First-principles data

Task: estimate the r2SCAN result for zinc orthogermanate (P4_122).
Answer: theoretical energy gap 2.43 eV
As measured, Zn2GeO4 (R-3) has a band gap of 4.9 eV (300 K).

Task: estimate the an optimally tuned hybrid with spin-orbit coupling result for LiCa3NbN4 (P-1).
Answer: theoretical energy gap 3.32 eV

Q: What does PBE give for GaAlN2 (Pmn2_1)?
A: The theoretical energy gap is 2.75 eV.

Task: estimate the GW (G0W0@PBE) result for MgCdS2 (P-4m2) (+1% biaxial strain in the (001) plane).
Answer: theoretical energy gap 3.33 eV

Task: estimate the rVV10 result for tin dibromide (C2/m).
Answer: theoretical energy gap 1.69 eV
As measured, SnBr2 (Pnma) has a band gap of 3.4 eV.

Q: What does HSE06 give for barium calcium tungsten oxide (Fm-3m)?
A: The theoretical energy gap is 4.27 eV.
Measurements on Ba2CaWO6 (I4/m) find an optical gap of 3.6 eV (at room temperature, from the onset of optical absorption).

Q: What does HSE06 give for TlAl2AsS2 (P-4m2)?
A: The theoretical energy gap is 1.84 eV.

Task: estimate the PBE+D3 result for a sheet of CdSnO2.
Answer: theoretical energy gap 1.59 eV

Task: estimate the HSE06 result for KNaCdTe2 (P3m1).
Answer: theoretical energy gap 1.41 eV

Q: What does HSE06 give for zinc(II) sulfate (F-43m)?
A: The theoretical energy gap is 6.47 eV.

Q: What does r2SCAN give for HfTi3O8 (Cmmm) (+1% [100] uniaxial strain)?
A: The theoretical energy gap is 2.29 eV.

Q: What does PBEsol+D3 give for rutile zinc(II) fluoride (P4_2/mnm) (biaxial ε_∥ = +2%, (001) plane)?
A: The theoretical energy gap is 3.87 eV.
Experiment gives unstrained ZnF2 (P42/mnm) a band gap of 7.0 eV.